Q: What does G₀W₀@r²SCAN give for CuV2O6 (space group No. 2) (start: r²SCAN)?
A: The r2SCAN+G0W0 band gap is 2.72 eV, the smallest same-spin direct gap from G0W0 on top of r²SCAN is 2.80 eV, the splitting between majority- and minority-spin conduction band minima in r²SCAN-based G0W0 is 0.00 eV and the exchange splitting of the valence band maximum from G₀W₀ on top of r²SCAN is 0.00 eV.

Experimentally, GaS (P63/mmc) has a density of 3.864 g/cm³.
Task: estimate the r²SCAN+rVV10 result for β-GaS.
Answer: energy above the hull (EAH) 0.0 meV/atom, crystal binding energy relative to isolated atoms 3.83 eV per atom and density ρ 3.91 g/cm³

Task: estimate the r²SCAN result for ZnSnSbP (space group No. 9).
Answer: Fröhlich binding energy for holes 3 meV and electron polaron binding energy (Fröhlich model) 1 meV

Q: What does r²SCAN give for ThCoSi3 (space group I4mm)?
A: The density ρ is 7.63 g/cm³, the energy above the convex hull of competing phases is -19 meV/atom, the crystal binding energy relative to isolated atoms is 5.57 eV per atom and the electronic DOS g(EF) is 0.31 per eV per atom.

Q: What does r²SCAN+U give for BaMn2(AsO4)2 (space group R-3)?
A: The net magnetic moment μ is 0.00 Bohr magnetons per atom.

Q: What does r²SCAN give for an interstitial Ag atom in a-Ti0.3333O0.6667 (site-averaged, EF at VBM, μ_Ag from fcc Ag) (remark: the same calculation in HSE06 failed its lab check; a learned potential made the glass)?
A: The formation energy in charge state +2 is -1.41 eV, the formation energy in charge state +1 is -0.77 eV, the formation energy in charge state 0 is 2.10 eV and the formation energy in charge state -1 is 5.06 eV.

Q: What does r²SCAN+U give for KCoScF6 (space group No. 149)?
A: The volume is 16.1 Å^3/atom.

Q: What does r²SCAN+rVV10 with HSE06 band edges give for the LaSe (100) [Fm-3m]/KLaTe2 (10-14) [R-3m] interface (remark: this method failed a lab check: a barrier's change between two metals on one substrate)?
A: The electron Schottky barrier is 0.18 eV and the hole Schottky barrier is 1.78 eV.

Q: What does r²SCAN give for ZrTa2Nb3 (space group No. 123)?
A: The ΔEf is 0.05 eV per atom.

Task: estimate the r²SCAN+rVV10 result for Ba4Nd2Cd3Se10 (space group No. 36) (remark: 4f levels left out).
Answer: energy above the hull (EAH) 6 meV/atom and density ρ 5.76 g/cm³

Task: estimate the r²SCAN+D3(BJ) result for NaAgHgGeSSe3 (space group P1) (-2% biaxial strain in the (010) plane).
Answer: theoretical smallest direct gap 0.738 eV

Task: estimate the r²SCAN result for Si2CP4 (space group No. 41) (shear strain of +3.6% between the [010] and [100] directions).
Answer: theoretical bandgap energy 0.22 eV

Task: estimate the r²SCAN result for Zr3CuO (space group No. 63).
Answer: superconducting gap variation across the Fermi surface (r2SCAN, SOC-corrected where applicable) 52 %, intrinsic London penetration depth from r²SCAN, with any correction for spin-orbit coupling 85 nm, r2SCAN superconducting coherence length in the clean limit, including any spin-orbit correction 50 nm, λ⟨ω²⟩ 235 meV² and ω_log (r2SCAN, with any SOC correction) 13.5 meV

Q: What does r²SCAN give for ZrPt8 (space group No. 139)?
A: The electronic density of states near the Fermi level (within about 0.4 eV) is 0.805 states/eV per atom.

Q: What does r²SCAN + spin-orbit coupling give for CrRu2Ir5 (space group No. 42)?
A: The MAE per unit volume is 1.49 MJ/m³ and the magnetocrystalline anisotropy energy is 1.0 meV per magnetic atom.

Task: estimate the r²SCAN result for PtSi3 (space group No. 166).
Answer: volume 18.0 Å^3/atom

Task: estimate the r²SCAN+U result for glaucochroite (CaMnSiO4) (temp. 300 K).
Answer: cubic force at classical thermal amplitudes (% of harmonic) 14, percent 4-phonon contribution to τ⁻¹ of heat-carrying phonons 6 and off-diagonal contribution to lattice thermal conductivity in percent 9

Q: What does r²SCAN+U give for Sr2VO(PO4)2 (space group Cc)?
A: The B/G is 1.87, the longitudinal wave speed cL is 6.54 km/s, the transverse sound velocity is 3.65 km/s, the average sound speed v_avg is 4.06 km/s, the T_Debye is 528 K and the minimal lattice thermal conductivity (k_min) is 1.5 W m-1 K-1.

Task: estimate the r²SCAN result for YWN3 (space group No. 26).
Answer: frequency of the strongest IR mode 734 1/cm, intensity of the strongest IR band 2223 km/mol, total intensity of the IR-active modes 9897 km/mol and highest polar longitudinal optical phonon frequency 982 1/cm

Measurements on C8H18N2O4 (C2/m) at ambient pressure find a volume of 8.38 Å³/atom (298 K, diffraction).
Task: estimate the rVV10 result for C8H18N2O4 (space group No. 12) (at p = 1.5 GPa).
Answer: volume 7.5 Å^3/atom

Q: What does r²SCAN+U and HSE06 give for MnInTaO6 (space group No. 102)?
A: The largest squared electromechanical coupling factor for thickness-shear vibration is 0.6 %, the largest effective e31 of a substrate-clamped film is 0.38 C/m2 and the maximum energy harvesting figure of merit is 0.76 GPa.

Q: What does r²SCAN + spin-orbit coupling give for SrCuMnS3 (space group P21/m)?
A: The MAE per unit volume is 0.070 MJ/m³.

Q: What does DD-RSH-CAM give for a Sn-for-As substitution in skutterudite IrAs3?
A: The E(0/−1) - E_VBM is 0.00 eV and the E_CBM - E(0/−1) is 0.51 eV.

Q: What does SevenNet-l3i5 (machine-learned potential) give for MoFe2GaN (space group No. 123)?
A: The volume is 11.4 Å^3/atom.

Task: estimate the r²SCAN result for La5Mg (space group C2/m).
Answer: net magnetic moment μ 0.00 Bohr magnetons per atom

Q: What does r²SCAN give for Rh4IrPt7 (space group P-3m1)?
A: The mean Rh Bader volume is 13.7 Å3, the mean Ir Bader volume is 14.6 Å3 and the mean Pt Bader volume is 15.2 Å3.

Task: estimate the r²SCAN result for Ba3Zn3Ga2 (space group No. 63).
Answer: DOS(EF) 0.63 per eV per atom

Q: What does r²SCAN+rVV10 with HSE06 band edges give for O on F's site in SnPO3F (space group P21/c) (in the growth that favours it most)?
A: The midgap formation energy is 0.61 eV.

Q: What does r²SCAN+rVV10 give for ZnAl2GeSb4 (space group No. 17)?
A: The maximum directional lattice thermal conductivity at room temperature from the Boltzmann transport equation with r2SCAN is 24.30 W m-1 K-1.

Task: estimate the r²SCAN+rVV10 result for a-Ge13Sb57Te30 (remark: a learned potential made the glass).
Answer: density ρ 5.964 g/cm³, Young's modulus 27.1 GPa, average coordination number 2.95, average nearest-neighbor bond length 2.836 Å and energy of formation ΔEf 0.0896 eV per atom

Q: What does r²SCAN give for BaSr2Re2O9 (space group R-3m)?
A: The DOS(EF) is 0.34 per eV per atom.

Q: What does r²SCAN give for Rh7Ir2 (space group No. 162)?
A: The Bader partial charge averaged over Rh sites is 0.03 e and the Bader partial charge averaged over Ir sites is -0.10 e.